Calculated properties

Formula, Space group, System, Method, Remark, Result, experiment
triclinic Fe11Ga13O32, "P-1, no. 2", -, r2SCAN+U, the magnetic order is undecided, largest local moment 3.96 μ_B; magnetization 0.10 T; energy by which FM order is favored over the best competing order 0.0 meV per magnetic atom, -
orthorhombic Ca2GeSe3, "Immm, no. 71", electrons, HSE06 with spin–orbit coupling, -, maximum PF/τ at 300 K 23 ×10¹⁰ W/(m K² s); maximum PF/τ at 600 K 54 ×10¹⁰ W/(m K² s); maximum PF/τ at 900 K 93 ×10¹⁰ W/(m K² s), -
monoclinic Ni2VO3(PO4), "Cm, no. 8", -, r2SCAN+U, -, effective electron mass at 15° to the a direction 5.6 m_0; me*[010] 6.3 m_0; me* at 15° from the ab-plane normal 9.9 m_0, -
Sn6SiO8, F-43m, "(110) surface, ending in 2 Sn over O, from the bulk band edges", DFT-r2SCAN, -, conduction band minimum below the vacuum level 3.3 eV, -
triclinic C12H28N12O2, "P-1, no. 2", -, r2SCAN+rVV10, -, formation energy from the elements -0.1 eV per atom, -
orthorhombic Mg2CdTeSe2, "Cmc21, no. 36", -, r2SCAN+rVV10, -, computed Eg (direct) 2.45 eV; computed E_gap with SO coupling 2.29 eV, -
(H3O)Cl·5H2O, Pbcm, -, DFT-HSE06, -, computed energy band gap 6.8 eV, -
wolframite-type magnesium molybdate, -, -, revPBE, "of the electrons alone, at long wavelengths", optical refractive index 2.16; birefringence 0.277, "MgMoO4 (C2/m): refractive index 1.84 (powder, at 589 nm, greatest principal value, grain immersion in white light)"
SrPt4As6, C2/c, -, HSE06 with spin–orbit coupling, -, "S (undoped, τ ∝ 1/DOS, 300 K) -394 μV/K; S (undoped, τ ∝ 1/DOS, 600 K) -296 μV/K; S (undoped, τ ∝ 1/DOS, 900 K) -244 μV/K", -
Hf4FeGa3, Pmm2, -, DFT-r2SCAN, -, average Bader charge of Hf 1.35 e; average Bader charge of Fe -1.32 e; average Bader charge of Ga -1.35 e, -
PbI2 on WSi2N4, -, -, r2SCAN+rVV10 with HSE06 band edges, this method failed a lab check: barrier for holes, valence band offset of WSi2N4 with respect to PbI2 1.111 eV, -
cubic trisodium trithioarsenite, "P213, no. 198", at T = 300 K, DFT-r2SCAN, -, 50% thermal conductivity accumulation frequency 38 1/cm; 90% thermal conductivity accumulation frequency 90 1/cm, -
rhombohedral ordered PbZr0.5Ti0.5O3, "R3m, no. 160", titanium-site nickel (Ni_Ti), r2SCAN with HSE06 band edges, -, ZPL of the conduction-band-to-defect transition (initial charge state -1) 2.78 eV; structural relaxation energy after a defect of charge -1 captures an electron 1.05 eV; mean phonon energy of the q → q − 1 electron-capture transition with q = -1 69 meV; vertical emission energy for radiative electron capture by the -1 state 1.73 eV; photoluminescence linewidth at 300 K for recombination of a conduction-band electron with the defect in charge state -1 0.68 eV, -
rhombohedral ordered Hg0.5Cd0.5O, "R-3m, no. 166", mercury-site erbium (Er_Hg), r2SCAN with HSE06 band edges, -, "N_unpaired (excluding 4f, q = +1) 0.00; N_unpaired (excluding 4f, q = 0) 1", -
wurtzite mercury(II) selenide, -, -, MS2, -, volume per atom 29 Å³ per atom, HgSe (F-43m): volume 28.15 Å³/atom (diffraction)
trigonal LiTlRuBr6, "P312, no. 149", -, r2SCAN+rVV10, -, principal component of the electric field gradient at the ruthenium site -18.7 ×10²¹ V/m²; quadrupole asymmetry parameter for ruthenium 0.00; Ru quadrupolar coupling magnitude 207 MHz; highest Ru NQR frequency 62.2 MHz; principal component of the electric field gradient at the bromine site 36.7 ×10²¹ V/m²; quadrupole asymmetry parameter for bromine 0.34, -